Simulation summary

hexagonal BaAuGe [P63/mmc] by r2SCAN meta-GGA -> V/N 28.2 Å³/atom
orthorhombic In2GaP3 [Imm2] by DFT-LDA -> computed Eg 0.84 eV
rutile magnesium fluoride, at a pressure of 9 GPa by GLLB-SC -> computed minimum vertical band gap 13.18 eV; vs experimental value: MgF2 (P42/mnm) at ambient pressure: band gap 12.0 eV
Cu2SnS3 [Cc] by mBJ -> computed mBJ band gap 0.10 eV
rhombohedral K2GeAs2O6 [R-3m] by HSE06 hybrid DFT -> electronic contribution to the dielectric constant 3.28, frequency of the lowest Γ-point optical mode 65 cm⁻¹, highest Γ-point phonon frequency including LO–TO splitting 792 cm⁻¹
CuAlO2, doped with 10^15 cm⁻³ Be, grown at 850 °C with anion share 1 and copper share 1 by HSE06 defect energies in mass-action equilibrium -> solute supersaturation Δμ 0.0779 eV
cubic KNa2Sb [Fm-3m], at a pressure of 6 GPa by PBE0@PBE -> computed minimum vertical band gap 3.127 eV; vs experimental value: KNa2Sb (Fm-3m) at ambient pressure: band gap 1.0 eV
rhombohedral Ba2NbSbO6 [R3] by r2SCAN meta-GGA -> mass per unit volume 5.92 g/cm3, energy above the lowest-energy combination of other phases 104 meV per atom, E_coh 5.69 eV/atom
hexagonal Ca2Au3Al [P63/mmc] by GGA-PBE -> magnetization M 0.00 μ_B/atom
orthorhombic KHfReO6 [Ima2] by r2SCAN meta-GGA -> mass per unit volume 5.42 g/cm3, energy above the lowest-energy combination of other phases 140 meV per atom, E_coh 6.03 eV/atom
tetragonal InAl3Sb2As2 [P-4m2] by PBE+D3(BJ) -> formation energy -0.17 eV/atom
trigonal bismuth telluroiodide [P3m1], sheet, N = 2 layers by r2SCAN+D3(BJ) -> cleaving energy 0.26 J m-2
CsCl-type CaCd by r2SCAN meta-GGA -> electron-phonon mass enhancement parameter λ 0.353, electron mean free path λ (300 K) 10.04 nm
monoclinic Cd5I8Br2 [C2] by GGA-PBE -> mass per unit volume 2.36 g/cm3, energy above the lowest-energy combination of other phases 18 meV per atom, E_coh 1.79 eV/atom
orthorhombic RuAsP [Pmn21] by r2SCAN meta-GGA -> r2SCAN-calculated ε_inf 18.57
cubic LiGaGe [F-43m] by vdW-DF-cx -> V/N 18.3 Å³/atom; vs experimental value: LiGaGe (P63mc): volume 17.07 Å³/atom (diffraction)